compound & symmetry & system & functional & remark & result & experimental value \\
\hline
PbSi4C5 & I-4 & - & r²SCAN & - & lowest optical phonon at the zone centre (negative if imaginary) 190.2 cm⁻¹; mean linear thermal expansion coefficient at 300 K 2.929 10⁻⁶/K; mean Grüneisen parameter at 300 K 0.821; heat capacity at constant pressure at 300 K 147.8 J/(mol K); entropy at 298.15 K 112.4 J/(mol K) & - \\
BaHfIr & P4/nmm & - & r²SCAN & - & energy above hull 99 meV/atom; cohesive energy 5.78 eV/atom; states at Fermi level 0.76 per eV per atom; unenhanced Sommerfeld coefficient 5.37 mJ/(mol K²); density 8.67 g/cm³; formation energy with spin-orbit coupling -0.597 eV/atom & - \\
Ta$_5$Ge$_3$ & I4/mcm & - & r²SCAN & - & energy above hull 0.0 meV/atom; cohesive energy 6.85 eV/atom; states at Fermi level 0.38 per eV per atom; unenhanced Sommerfeld coefficient 7.12 mJ/(mol K²); density 14.12 g/cm³; formation energy with spin-orbit coupling -0.428 eV/atom & - \\
Sc$_2$Ni$_3$PtSi$_4$ & P$\bar{4}$m2 & - & r²SCAN & - & energy above hull 5 meV/atom; cohesive energy 5.51 eV/atom; states at Fermi level 0.37 per eV per atom; unenhanced Sommerfeld coefficient 8.8 mJ/(mol K²); density 6.72 g/cm³; formation energy with spin-orbit coupling -0.872 eV/atom & - \\
L10 CoPt & - & - & r²SCAN & - & energy above hull 3 meV/atom; cohesive energy 5.34 eV/atom; states at Fermi level 0.70 per eV per atom; unenhanced Sommerfeld coefficient 3.32 mJ/(mol K²); density 15.79 g/cm³; formation energy with spin-orbit coupling -0.126 eV/atom & CoPt (phase not stated): density 15.74 g/cm³ (annealed, partially ordered) \\
Hf$_4$MnFe$_3$ & P4/mmm & - & PBEsol+DMFT & - & electronic heat capacity coefficient γ 19.880 mJ/(mol K²) & - \\
Y12Ni5In & Immm & - & r²SCAN & - & energy above hull 0.0 meV/atom; cohesive energy 4.49 eV/atom; states at Fermi level 0.95 per eV per atom; unenhanced Sommerfeld coefficient 40.1 mJ/(mol K²); density 5.47 g/cm³ & - \\
Pd$_5$GeAs & P4/mmm & - & r²SCAN & - & energy above hull 57 meV/atom; cohesive energy 4.27 eV/atom; states at Fermi level 0.41 per eV per atom; unenhanced Sommerfeld coefficient 6.86 mJ/(mol K²); density 10.38 g/cm³ & - \\
La$_6$Al$_2$Ge & P$\bar{6}$2m & - & r²SCAN & - & energy above hull 40 meV/atom; cohesive energy 4.28 eV/atom; states at Fermi level 0.71 per eV per atom; unenhanced Sommerfeld coefficient 14.94 mJ/(mol K²); density 5.58 g/cm³ & - \\
full-Heusler LiRhGa$_2$ & - & - & PBEsol+DMFT & - & electronic heat capacity coefficient γ 3.532 mJ/(mol K²) & Sommerfeld coefficient 4.72 mJ/(mol K²) \\
Fe3CoB4 & Pm & - & a learned potential, harmonic, on a structure that the potential relaxed and DFT didn't & - & ratio of the lowest phonon gap's upper edge to its lower (1 if there is no gap) by a learned potential 1.41; zero-point energy by a learned potential 75.7 meV per atom; vibrational entropy at 298 K by a learned potential 124.0 J/(mol K) & - \\
Cr$_2$(PO$_4$)I & P2$_1$/c & - & r2SCAN+U & - & isochoric heat capacity (50 K) 33.6 J/(mol K); isochoric heat capacity (100 K) 72.8 J/(mol K); isochoric heat capacity (200 K) 119.2 J/(mol K); isochoric heat capacity (298 K) 144.8 J/(mol K); isochoric heat capacity (600 K) 178.4 J/(mol K); isochoric heat capacity (1000 K) 191.2 J/(mol K) & - \\
BaSrHf2N4 & P21/m & - & PET-MAD, harmonic, at constant volume, on a structure that the potential relaxed and DFT didn't & - & harmonic heat capacity at 298 K by a learned potential 164.8 J/(mol K) & - \\
MoAs & P6$_3$/mmc & - & PBEsol+DMFT & - & electronic heat capacity coefficient γ 3.022 mJ/(mol K²) & - \\
Ge–As–Se–S glass (19 at.% Ge, 17 at.% As, 31 at.% Se and 33 at.% S) & - & - & r2SCAN+rVV10 & a learned potential made the glass & vibrational entropy at 300 K 4.32 k_B per atom; zero-point energy 34.6 meV/atom & - \\
BaAu$_3$Ni$_2$ & P6/mmm & - & PBEsol+DMFT & - & electronic heat capacity coefficient γ 22.410 mJ/(mol K²) & - \\
Na$_2$SrMgBi$_2$ & Pmc2$_1$ & - & r2SCAN+rVV10 & - & isochoric heat capacity (50 K) 72.6 J/(mol K); isochoric heat capacity (100 K) 117.0 J/(mol K); isochoric heat capacity (200 K) 139.8 J/(mol K); isochoric heat capacity (298 K) 145.2 J/(mol K); isochoric heat capacity (600 K) 148.2 J/(mol K); isochoric heat capacity (1000 K) 149.4 J/(mol K) & - \\
GaAl$_3$P$_3$As & Pm & - & r²SCAN & - & lowest optical phonon at the zone centre (negative if imaginary) 89.51 cm⁻¹; mean linear thermal expansion coefficient at 300 K 4.208 10⁻⁶/K; mean Grüneisen parameter at 300 K 0.653; heat capacity at constant pressure at 300 K 169.60 J/(mol K); entropy at 298.15 K 182.40 J/(mol K) & - \\
BaMgZn & P$\bar{6}$2m & - & r²SCAN & - & energy above hull 42 meV/atom; cohesive energy 1.86 eV/atom; states at Fermi level 0.77 per eV per atom; unenhanced Sommerfeld coefficient 5.46 mJ/(mol K²); density 4.06 g/cm³ & - \\
Zr$_5$Co$_4$ & C2/m & - & r²SCAN & - & energy above hull 153 meV/atom; cohesive energy 5.39 eV/atom; states at Fermi level 1.02 per eV per atom; unenhanced Sommerfeld coefficient 21.69 mJ/(mol K²); density 7.48 g/cm³ & - \\
Zr$_2$Ag$_5$B$_2$ & P$\bar{3}$m1 & element: Ag & r2SCAN, harmonic, at constant volume & - & harmonic heat capacity at 298 K by r2SCAN 192.6 J/(mol K) & - \\
Na6O(CO3)2 & R-3 & - & r2SCAN, harmonic & - & ratio of the lowest phonon gap's upper edge to its lower (1 if there is no gap) by r2SCAN 1.11; zero-point energy by r2SCAN 77.7 meV per atom; vibrational entropy at 298 K by r2SCAN 352 J/(mol K) & - \\
Er$_3$Cu$_3$Sb$_4$ & I$\bar{4}$3d & - & r²SCAN & - & vibrational entropy (50 K) 53 J/(mol K); vibrational entropy (100 K) 156 J/(mol K); vibrational entropy (200 K) 304 J/(mol K); vibrational entropy (298 K) 399 J/(mol K); vibrational entropy (600 K) 570 J/(mol K); vibrational entropy (1000 K) 697 J/(mol K) & - \\
TiV$_2$Mn$_3$ & P4/mmm & - & PBEsol+DMFT & - & electronic heat capacity coefficient γ 19.254 mJ/(mol K²) & - \\